DFT results

Task: estimate the DFT (r2SCAN) result for Al1 Bi2 Hf4 [I4/mcm].
Answer: distance between nearest aluminum atoms 2.66 Å, minimum hafnium–aluminum bond distance d_min 2.80 Å and minimum hafnium–bismuth bond distance d_min 3.02 Å

Q: What does r²SCAN+rVV10 with HSE06 band edges give for cubic TiN (100) on hexagonal AlN (10-10) (remark: this method failed a lab check: a barrier's change between two metals on one substrate)?
A: The Schottky barrier Φn is 2.54 eV and the Schottky barrier Φp is 3.10 eV.

Task: estimate the r²SCAN + SOC result for electrons in Bi2 Ge1 O5 [Cmc21].
Answer: thermopower S with 1e+18 carriers/cm³ at 300 K -443 μV K⁻¹, thermopower S with 1e+19 carriers/cm³ at 300 K -250 μV K⁻¹, thermopower S with 1e+20 carriers/cm³ at 300 K -95 μV K⁻¹ and thermopower S with 1e+21 carriers/cm³ at 300 K -15 μV K⁻¹

Task: estimate the DFT (r2SCAN) result for B2 C1 Fe2 Y2 [C2/m].
Answer: DOS-weighted average of E − EF over occupied C 2p states -3.93 eV

Task: estimate the hybrid DFT (HSE06) result for 2H-copper aluminum dioxide.
Answer: calculated band gap Eg 3.5 eV

Q: What does DFT (r2SCAN) give for Nb1 O1 Zr3 [Pm-3m]?
A: The modulus of rigidity is 65 GPa and the E is 170 GPa.

Q: What does DFT (r2SCAN) give for UGa2 [P6/mmm]?
A: The net magnetic moment μ is 0.0 μB/atom.
As measured, it has a saturation moment per atom of 0.903 μB (AlB2 type, single crystal, 4.2 K).

Task: estimate the DFT (PBEsol) result for Au1 Cl1 Cs4 I2 [P2/m] (remark: doubtful).
Answer: average electron effective mass 0.56 m₀

Task: estimate the DFT (r2SCAN) result for RhAsS [Pmn21].
Answer: rhodium 4d occupation number per atom 8.1, DOS-weighted average of E − E_VBM over occupied Rh 4d states -3.15 eV, arsenic 4s occupation number per atom 1.6, DOS-weighted average of E − E_VBM over occupied As 4s states -11.41 eV, arsenic 4p occupation number per atom 3.2 and DOS-weighted average of E − E_VBM over occupied As 4p states -4.04 eV

Q: What does hybrid DFT (HSE06) give for LaPtGe2 [Cmcm]?
A: The Debye temperature ΘD from the average sound velocity is 282.6 K.

Q: What does MS-PBEl give for C3 Si2 [Imma]?
A: The DOS within ~0.2 eV of EF is 0.213 states/eV per atom.

Q: What does r²SCAN+rVV10 give for gibbsite Al(OH)3 [P21/c]?
A: The compression modulus is 64 GPa.
Measurements on Al(OH)3 (phase not stated) find a bulk modulus of 49 GPa.

Task: estimate the DFT (r2SCAN) result for a Br5 Ga1 Sn2(113) slab [Cmcm].
Answer: γ_surf 0.0 J/m^2

Q: What does DFT (r2SCAN) give for ScAg2Zn9 [R-3m]?
A: The V/N is 15 A^3/atom.

Task: estimate the DFT (r2SCAN) result for Y4SiTeS2 [P2/m].
Answer: DOS at the Fermi level 0.32 per eV per atom

Task: estimate the DFT (r2SCAN) result for Cu1 S7 Sm3 Sn1 [P63].
Answer: valence-band separation Ev1 − Ev2 0.00 eV

Q: What does DFT (r2SCAN) give for tricalcium tungstate (Ca3WO6) [P21/c] (+2.4% biaxial strain in the (100) plane) (remark: without LO-TO splitting)?
A: The ω_max(Γ) is 792 cm^-1.
When unstrained Ca3WO6 (P21/c) is measured, the highest zone-centre phonon is 811 cm⁻¹ (powder, Raman).

Task: estimate the r²SCAN + SOC result for holes in La2OS2 [P21/c].
Answer: thermopower S with 1e+18 carriers/cm³ at 300 K 601 μV K⁻¹, thermopower S with 1e+19 carriers/cm³ at 300 K 403 μV K⁻¹, thermopower S with 1e+20 carriers/cm³ at 300 K 210 μV K⁻¹ and thermopower S with 1e+21 carriers/cm³ at 300 K 45 μV K⁻¹

Q: What does DFT (r2SCAN) give for MoGaGe [P3212]?
A: The magnitude of the Ga quadrupole coupling constant is 28.2 MHz, the highest Ga NQR frequency is 14.3 MHz, the Vzz(Ge) is -6.90 ×10²¹ V/m², the asymmetry parameter of the electric field gradient at Ge is 0.36, the magnitude of the Ge quadrupole coupling constant is 32.7 MHz and the highest Ge NQR frequency is 5.40 MHz.

Q: What does DFT (r2SCAN) give for Al1 Cu1 S1 Se1 [I212121]?
A: The r2SCAN phonon thermal conductivity in the a direction at 300 K from Boltzmann transport theory is 5.20 W/m-K, the component of the lattice thermal conductivity tensor along b at 300 K (DFT-r2SCAN, BTE) is 4.97 W/m-K, the c-axis lattice thermal conductivity at 300 K from the Boltzmann transport equation with r2SCAN is 5.17 W/m-K, the phonon mean free path at 50% cumulative lattice thermal conductivity at 300 K (BTE, r2SCAN) is 143.9 nm, the r2SCAN-BTE orientationally averaged lattice thermal conductivity at 300 K in the isotopically pure limit is 5.15 W/m-K and the Γ_4ph/Γ_total of heat-carrying phonons at 300 K (r2SCAN, BTE) is 13.3 %.

Q: What does r²SCAN+rVV10 give for CaLaAsSe [R3m]?
A: The modulus of rigidity is 37.3 GPa, the E is 92.1 GPa, the ν is 0.24, the ρ is 4.93 g cm⁻³, the bulk modulus under hydrostatic loading is 58.2 GPa and the universal elastic anisotropy index is 0.38.

Q: What does MEAM (force field) give for C2 Si3 [Cm] (-1.6% biaxial strain in the (001) plane) (remark: doubtful: it relaxed to a cell whose proportions differ from the given one's by over 8%)?
A: The E(ε) − E(0) is -25.15 meV/atom and the avg. in-plane stress (+ = tension) is 3.952 GPa.

Q: What does DFT (r2SCAN) give for Au1 Pd2 Rh1 Sc4 [R-3m]?
A: The 3d-projected local density of states at the Fermi level per eV per scandium atom is 0.63, the 4d-projected local density of states at the Fermi level per eV per rhodium atom is 0.27, the 4d-projected local density of states at the Fermi level per eV per palladium atom is 0.20 and the 5d-projected local density of states at the Fermi level per eV per gold atom is 0.12.

Q: What does r²SCAN+rVV10 give for Ho1 Pm2 Rb3 Se6 [C2/m] (remark: 4f levels left out)?
A: The energy above the convex hull is 2 meV/atom and the ρ is 5.28 g cm⁻³.